{"formula": "AgInTeS", "sg": "#24", "case": "ε_[100] = +2%, uniaxial", "xc": "GGA-PBEsol", "mean atomic volume [Å^3/atom]": 28.1}
{"formula": "Nb16O", "sg": "P4/mmm", "case": "no spin", "xc": "r2SCAN meta-GGA", "mean atomic volume [Å^3/atom]": 17.4}
{"formula": "CdZn4Se5", "sg": "#160", "xc": "r2SCAN meta-GGA", "mean atomic volume [Å^3/atom]": 23.9}
{"formula": "U2Ni3CuSi4", "sg": "#115", "xc": "r2SCAN meta-GGA", "mean atomic volume [Å^3/atom]": 15.1}
{"formula": "MoWIr2Rh6Ni6", "sg": "#121", "xc": "HSE06 hybrid DFT", "remark": "doubtful: the cell isn't fully relaxed", "mean atomic volume [Å^3/atom]": 13.1}
{"formula": "CoPd3Ni4", "sg": "#139", "xc": "HSE06 hybrid DFT", "mean atomic volume [Å^3/atom]": 13.2}
{"formula": "Zr2Fe12P7", "sg": "#174", "measured": "volume = 12.00 Å³/atom (diffraction)", "xc": "r2SCAN meta-GGA", "mean atomic volume [Å^3/atom]": 11.7}
{"formula": "AlSeBr", "sg": "P3m1", "xc": "r2SCAN+rVV10", "mean atomic volume [Å^3/atom]": 27.3}
{"formula": "ZrTiCl6", "sg": "#225", "xc": "r2SCAN meta-GGA", "remark": "not the ground state", "mean atomic volume [Å^3/atom]": 30.3}
{"formula": "Cu3Au-type Mg3In", "xc": "GGA-PBEsol", "mean atomic volume [Å^3/atom]": 22.0}
{"formula": "TiRh", "sg": "#123", "case": "ε_[001] = +1.5%, uniaxial", "measured": "unstrained TiRh (P4/mmm): volume = 14.60 Å³/atom (diffraction)", "xc": "DFT-LDA", "mean atomic volume [Å^3/atom]": 14.1}
{"formula": "Tl2PbNp3S8", "sg": "#160", "xc": "r2SCAN+rVV10", "mean atomic volume [Å^3/atom]": 30.4}
{"formula": "Ta4Mo3", "sg": "#139", "case": "ε_[100] = -2%, uniaxial", "xc": "r2SCAN meta-GGA", "mean atomic volume [Å^3/atom]": 16.8}
{"formula": "ErCuAl", "sg": "#189", "xc": "r2SCAN meta-GGA", "mean atomic volume [Å^3/atom]": 18.4}
{"formula": "Co2Cu", "sg": "#139", "xc": "SevenNet-0 (machine-learned potential)", "remark": "doubtful: it relaxed to a cell whose proportions differ from the given one's by over 8%", "mean atomic volume [Å^3/atom]": 11.2}
{"formula": "BNbO4", "sg": "#216", "case": "+1% isotropic strain within the (001) plane", "measured": "unstrained BNbO4 (I41/amd): volume = 8.81 Å³/atom (diffraction)", "xc": "GGA-PBEsol", "mean atomic volume [Å^3/atom]": 18.4}
{"formula": "Sr3FeRhO6", "sg": "#167", "xc": "r2SCAN+U", "mean atomic volume [Å^3/atom]": 13.3}
{"formula": "orange mercury(II) iodide", "sg": "#141", "measured": "volume = 39.68 Å³/atom (diffraction)", "xc": "r2SCAN+D3(BJ)", "mean atomic volume [Å^3/atom]": 41.0}
{"formula": "V3Mo", "sg": "#63", "xc": "r2SCAN+SOC", "mean atomic volume [Å^3/atom]": 13.8}
{"formula": "LiP4N7", "sg": "C2/c", "xc": "r2SCAN meta-GGA", "mean atomic volume [Å^3/atom]": 10.3}
{"formula": "Pd5In2Ga", "sg": "#55", "xc": "r2SCAN meta-GGA", "mean atomic volume [Å^3/atom]": 16.0}
{"formula": "Sn2TeO5", "sg": "P-421c", "xc": "r2SCAN meta-GGA", "mean atomic volume [Å^3/atom]": 17.5}
{"formula": "FeInAlF6", "sg": "#5", "xc": "r2SCAN+U", "mean atomic volume [Å^3/atom]": 15.8}
{"formula": "Y3CoSi5", "sg": "P-62m", "xc": "r2SCAN+rVV10", "mean atomic volume [Å^3/atom]": 17.7}
{"formula": "SrCaN", "sg": "#160", "xc": "r2SCAN+rVV10", "mean atomic volume [Å^3/atom]": 26.3}
{"formula": "Ba3Zn2Sb4", "sg": "#12", "xc": "HSE12", "mean atomic volume [Å^3/atom]": 33.5}
{"formula": "ZrTiSe4", "sg": "#10", "measured": "volume = 23.13 Å³/atom (diffraction)", "xc": "r2SCAN+rVV10", "mean atomic volume [Å^3/atom]": 23.9}
{"formula": "W2CoNi", "sg": "#139", "xc": "GGA-PBEsol", "mean atomic volume [Å^3/atom]": 12.9}
{"formula": "Sr4Sn2Se9", "sg": "#55", "measured": "volume = 27.64 Å³/atom (293 K, diffraction)", "xc": "r2SCAN+rVV10", "mean atomic volume [Å^3/atom]": 27.7}
{"formula": "Ta7Nb", "sg": "I4/mmm", "xc": "GGA-PBEsol", "mean atomic volume [Å^3/atom]": 17.6}
{"formula": "SrN6", "sg": "#70", "case": "under 7.5 GPa", "xc": "HSE06 hybrid DFT", "mean atomic volume [Å^3/atom]": 13.1}
{"formula": "Ca2LaGaN", "sg": "#123", "xc": "MS0", "mean atomic volume [Å^3/atom]": 24.1}